2H β-GaSe: theory against experiment

Direct gap. Calculations give 1.25 eV with SCAN, 2.47 eV with PBE0, 0.75 eV with DFT-LDA, 2.43 eV with GW (G₀W₀@HSE06), 0.81 eV with DFT (PBE), 1.36 eV with r2SCAN meta-GGA, 0.73 eV with DFT (PBEsol), 1.29 eV with MS2, 1.79 eV with GW (G₀W₀@PBE), 1.58 eV with GLLB-SC, 1.73 eV with GW (G₀W₀@PBEsol), 2.28 eV with evGW0@r2SCAN, 2.21 eV with GW (G₀W₀@r2SCAN) and 0.89 eV with PBEsol+D3(BJ). Experiment gives 1.97 eV (smallest direct gap, powder, diffuse reflectance).

Hole mobility at 300 K. Calculations give 133 cm²/(V s) with AMSET without the carriers' screening of phonons (r2SCAN's bands fitted to HSE06's, with spin-orbit coupling). Measurements give 210 cm²/(V s) (hexagonal, along c) and 60 cm²/(V s) (hexagonal, in the basal plane).

Volume. Calculations give 23.51 Å³/atom with HSE06+D3(BJ), 25.02 Å³/atom with rev-vdW-DF2, 24.51 Å³/atom with r2SCAN+D3(BJ), 27.37 Å³/atom with HSE06 hybrid DFT, 24.05 Å³/atom with revPBE+D3(BJ), 25.01 Å³/atom with optB86b-vdW, 25.71 Å³/atom with r2SCAN meta-GGA, 28.73 Å³/atom with DFT (PBE), 24.58 Å³/atom with r2SCAN+rVV10, 24.39 Å³/atom with vdW-DF-cx, 23.62 Å³/atom with DFT-LDA, 25.51 Å³/atom with optB88-vdW, 26.3 Å³/atom with BLYP+D3 and 24.59 Å³/atom with SevenNet-l3i5+D3(BJ) (machine-learned potential). Measurements give 24.13 Å³/atom (diffraction).

Electron mass. Calculations give 0.33 m_e with r2SCAN+rVV10, 0.108 m_e with PBE+D3(BJ), 0.09 m_e with LDA (VWN), 0.099 m_e with PBEsol+D3(BJ), 0.18 m_e with r2SCAN meta-GGA, 0.145 m_e with GLLB-SC and 0.089 m_e with DFT-LDA. Measurements give 0.5 m_e (hexagonal, in the basal plane).

Static dielectric constant. Calculations give 8.86 with r2SCAN and r2SCAN+rVV10 and 8.9 with r2SCAN+rVV10. In the lab it is 10.6 (hexagonal, in the basal plane) and 6.18 (hexagonal, along c).

Heat capacity at 300 K. Calculations give 47.2 J/(K mol GaSe) with r2SCAN+rVV10. Measurements give 48.5 J/(mol K) (heat capacity, 298 K).

Debye temperature. Calculations give 226 K with r2SCAN+rVV10. Measurements give 190 K (hexagonal, at 0 K).

Highest zone-center phonon (calculated without LO-TO splitting). Calculations give 303.7 cm⁻¹ with vdW-DF-cx, 297.5 cm⁻¹ with rev-vdW-DF2, 315.6 cm⁻¹ with DFT-LDA, 318.6 cm⁻¹ with HSE06+D3(BJ), 310.2 cm⁻¹ with r2SCAN+D4, 310.9 cm⁻¹ with HSE06+D3, 312.6 cm⁻¹ with PBEsol+D3(BJ), 307.5 cm⁻¹ with PET-OMAD-S+D3(BJ) (machine-learned potential), 310 cm⁻¹ with r2SCAN+rVV10, 287 cm⁻¹ with rVV10, 303.7 cm⁻¹ with PBE+D3(BJ), 297.9 cm⁻¹ with BLYP+D3, 310.7 cm⁻¹ with r2SCAN+D3(BJ) and 299.5 cm⁻¹ with PET-OMat-S+D3(BJ) (machine-learned potential). Measurements give 306.4 cm⁻¹ (hexagonal layered (beta), single crystal, Raman scattering).

Density. Calculations give 4.3 g/cm³ with DFT (PBE), 5.21 g/cm³ with HSE06+D3, 4.84 g/cm³ with optB88-vdW, 4.51 g/cm³ with HSE06 hybrid DFT, 5 g/cm³ with r2SCAN+D4, 5.02 g/cm³ with r2SCAN+rVV10, 4.96 g/cm³ with vdW-DF3-opt2, 5.032 g/cm³ with PBE+D3(BJ), 5.038 g/cm³ with r2SCAN+D3(BJ), 4.91 g/cm³ with rev-vdW-DF2, 5.06 g/cm³ with vdW-DF-cx, 4.94 g/cm³ with optB86b-vdW and 4.8 g/cm³ with r2SCAN meta-GGA. Measurements give 5.03 g/cm³ (hexagonal).

Lattice constant a. Calculations give 3.789 Å with rev-vdW-DF2, 3.754 Å with r2SCAN+D3(BJ), 3.771 Å with PBE+D3(BJ), 3.761 Å with HSE06+D3, 3.842 Å with rVV10 and 3.755 Å with r2SCAN+rVV10. In the lab it is 3.755 Å (β (GaS type), β assignment uncertain), 3.759 Å (β), 3.742 Å (β, hexagonal) and 3.76 Å (X-ray diffraction).